First-principles data

r2SCAN gives Zn<sub>5</sub>Ga<sub>12</sub>O<sub>2</sub>N<sub>14</sub> (Pm) a κ<sub>L</sub> along the highest-κ direction at room temperature (r2SCAN, BTE) of 53.79 W/(m K). r2SCAN gives BeSiSbP (Cc) a κ<sub>L</sub> along the highest-κ direction at room temperature (r2SCAN, BTE) of 50.42 W/(m K). r2SCAN gives In<sub>2</sub>(CN<sub>2</sub>)<sub>3</sub> (R-3c) a κ<sub>L</sub> along the highest-κ direction at room temperature (r2SCAN, BTE) of 6.67 W/(m K). r²SCAN+rVV10 gives CeOBr2 (P63/mmc) a κ<sub>L</sub> along the highest-κ direction at room temperature (r2SCAN, BTE) of 4.56 W/(m K). r²SCAN+D4 gives Ge<sub>2</sub>Si<sub>4</sub>As (P-3m1) (temperature: 300) a κ<sub>L</sub> along the highest-κ direction at room temperature (r2SCAN, BTE) of 47.43 W/(m K), an isotopically pure average lattice thermal conductivity at room temperature (r2SCAN, BTE) of 36.92 W/(m K), a 4-phonon to total scattering rate ratio for heat-carrying modes (phonon BTE, r2SCAN, 300 K) of 6.0 %, a Λ at κ<sub>cum</sub>/κ<sub>L</sub> = 0.5 (r2SCAN phonon BTE, 300 K) of 114.1 nm, a r2SCAN phonon thermal conductivity in the a direction at room temperature from Boltzmann transport theory of 47.43 W/(m K) and a lattice thermal conductivity along the b axis at room temperature (BTE, r2SCAN) of 47.43 W/(m K). r2SCAN gives Cu<sub>2</sub>CdSnTeS<sub>3</sub> (Cm) a κ<sub>L</sub> along the highest-κ direction at room temperature (r2SCAN, BTE) of 4.73 W/(m K). r2SCAN gives Hf2ZrN4 (Pnma) (temperature: 300) a κ<sub>L</sub> along the highest-κ direction at room temperature (r2SCAN, BTE) of 11.24 W/(m K), an isotopically pure average lattice thermal conductivity at room temperature (r2SCAN, BTE) of 6.29 W/(m K), a 4-phonon to total scattering rate ratio for heat-carrying modes (phonon BTE, r2SCAN, 300 K) of 6.9 %, a Λ at κ<sub>cum</sub>/κ<sub>L</sub> = 0.5 (r2SCAN phonon BTE, 300 K) of 14.2 nm, a r2SCAN phonon thermal conductivity in the a direction at room temperature from Boltzmann transport theory of 3.34 W/(m K) and a lattice thermal conductivity along the b axis at room temperature (BTE, r2SCAN) of 11.24 W/(m K). r2SCAN gives half-Heusler YNiSb (temperature: 300) a κ<sub>L</sub> along the highest-κ direction at room temperature (r2SCAN, BTE) of 9.09 W/(m K), an isotopically pure average lattice thermal conductivity at room temperature (r2SCAN, BTE) of 9.32 W/(m K), a 4-phonon to total scattering rate ratio for heat-carrying modes (phonon BTE, r2SCAN, 300 K) of 11.6 %, a Λ at κ<sub>cum</sub>/κ<sub>L</sub> = 0.5 (r2SCAN phonon BTE, 300 K) of 23.3 nm, a r2SCAN phonon thermal conductivity in the a direction at room temperature from Boltzmann transport theory of 9.09 W/(m K) and a lattice thermal conductivity along the b axis at room temperature (BTE, r2SCAN) of 9.09 W/(m K). When it is measured, the thermal conductivity is 2.3 W/(m K) (300 K, lattice part). r2SCAN predicts that Ag<sub>2</sub>CdSiSe<sub>3</sub>S (Pmn2<sub>1</sub>) (temperature: 300) has a κ<sub>L</sub> along the highest-κ direction at room temperature (r2SCAN, BTE) of 0.74 W/(m K), an isotopically pure average lattice thermal conductivity at room temperature (r2SCAN, BTE) of 0.63 W/(m K), a 4-phonon to total scattering rate ratio for heat-carrying modes (phonon BTE, r2SCAN, 300 K) of 23.6 %, a Λ at κ<sub>cum</sub>/κ<sub>L</sub> = 0.5 (r2SCAN phonon BTE, 300 K) of 39.6 nm, a r2SCAN phonon thermal conductivity in the a direction at room temperature from Boltzmann transport theory of 0.60 W/(m K) and a lattice thermal conductivity along the b axis at room temperature (BTE, r2SCAN) of 0.53 W/(m K). r2SCAN gives ScSeS (P-1) a κ<sub>L</sub> along the highest-κ direction at room temperature (r2SCAN, BTE) of 3.24 W/(m K). r²SCAN+rVV10 gives In<sub>2</sub>GeSe (I-42d) a κ<sub>L</sub> along the highest-κ direction at room temperature (r2SCAN, BTE) of 6.50 W/(m K). r2SCAN predicts that CdBe<sub>3</sub>Se<sub>4</sub> (R3m) has a κ<sub>L</sub> along the highest-κ direction at room temperature (r2SCAN, BTE) of 13.55 W/(m K).